DFT results

| Compound | Space group | Case | experimental value | Theory | Result |
|---|---|---|---|---|---|
| Cu2F6Pt | C2/c | - | - | hybrid DFT (HSE06) | max abs(m) in Cu atomic spheres 0.78 μB |
| IrLa4SeTe2 | P2/m | - | - | r²SCAN+rVV10 | ε″ (interband, 0.5 eV) 34; ε″ (interband, 0.75 eV) 15; ε″ (interband, 1 eV) 7.0; ε″ (interband, 1.25 eV) 4.1; ε″ (interband, 1.5 eV) 4.9; ε″ (interband, 2 eV) 3.7 |
| As4Ga4HgSe | R3m | temp. 600 K | - | r²SCAN+rVV10 | κ_L along a in a single 100 nm grain 2.2 W/m·K; intragrain lattice thermal conductivity along b for a grain size of 100 nm 2.2 W/m·K; κ_L along c in a single 100 nm grain 0.56 W/m·K |
| C24H22Cu2I2N4 | P-1 | - | - | r²SCAN+rVV10 | copper electric field gradient (V_zz) 11.3 ×10²¹ V/m²; (V_xx − V_yy)/V_zz at the Cu site 0.71; abs(C_Q) for Cu 60.3 MHz; highest NQR transition frequency for Cu 32.6 MHz; iodine electric field gradient (V_zz) 35.5 ×10²¹ V/m²; (V_xx − V_yy)/V_zz at the I site 0.03 |
| rock-salt strontium telluride | - | - | - | rVV10 | E_f -1.76 eV/atom |
| MnGa4 | Im-3m | -1% biaxial strain in the (111) plane | unstrained MnGa4 (cubic PtHg4 type, Im-3m): a = 5.596 Å (300 K, powder X-ray diffraction) | DFT (r2SCAN) | a 5.543 angstrom; density ρ 6.511 g/cm3; mean nearest-neighbour (NN) spacing 2.399 angstrom; shortest Ga–neighbor distance in the first coordination shell 2.392 angstrom; distance from gallium to the furthest atom in its first coordination sphere 2.423 angstrom; out-of-plane strain normal to (111) 0.451 % |
| Na3LiNp2S6 | C2/m | - | - | DFT (r2SCAN) | Np 6d PDOS per atom integrated over occupied states 2.3; Np 5f PDOS per atom integrated over occupied states 3.9; occupied Np 5f band center relative to the valence band maximum -0.71 eV; S 3p PDOS per atom integrated over occupied states 4.8; occupied S 3p band center relative to the valence band maximum -1.94 eV |
| Ag2MnO3 | C2/m | - | - | DFT (r2SCAN) | E_f -1.06 eV/atom |
| Br7Cs2InSn2 | I4/mmm | - | - | r²SCAN+rVV10 shifted to the HSE06 gap | RI (long-wavelength limit) 2.28; ε_inf 5.22; RI at 589 nm 2.55; birefringence Δn at long wavelengths 0.221; Δn(589 nm) 0.301; E_onset (direct absorption, α = 1/μm) 1.43 eV |
| BaCu2Pt3 | P6/mmm | - | - | DFT (r2SCAN) | density ρ 13.04 g/cm3; E_compound − E_competing phases -38 meV per atom; crystal binding energy relative to isolated atoms 5.04 eV/atom; density of states at the Fermi level 0.40 per eV per atom |
| C5H4CuO4 | P41212 | - | - | r²SCAN+rVV10 | θ_CW -0.15 K |
| La5Sc4Sn4 | I4/m | - | - | DFT (r2SCAN) | La 5d PDOS at E_F (states/eV/La atom) 0.67; La 4f PDOS at E_F (states/eV/La atom) 0.059; Sc 3d PDOS at E_F (states/eV/Sc atom) 0.70; Sn 5s PDOS at E_F (states/eV/Sn atom) 0.007; Sn 5p PDOS at E_F (states/eV/Sn atom) 0.13 |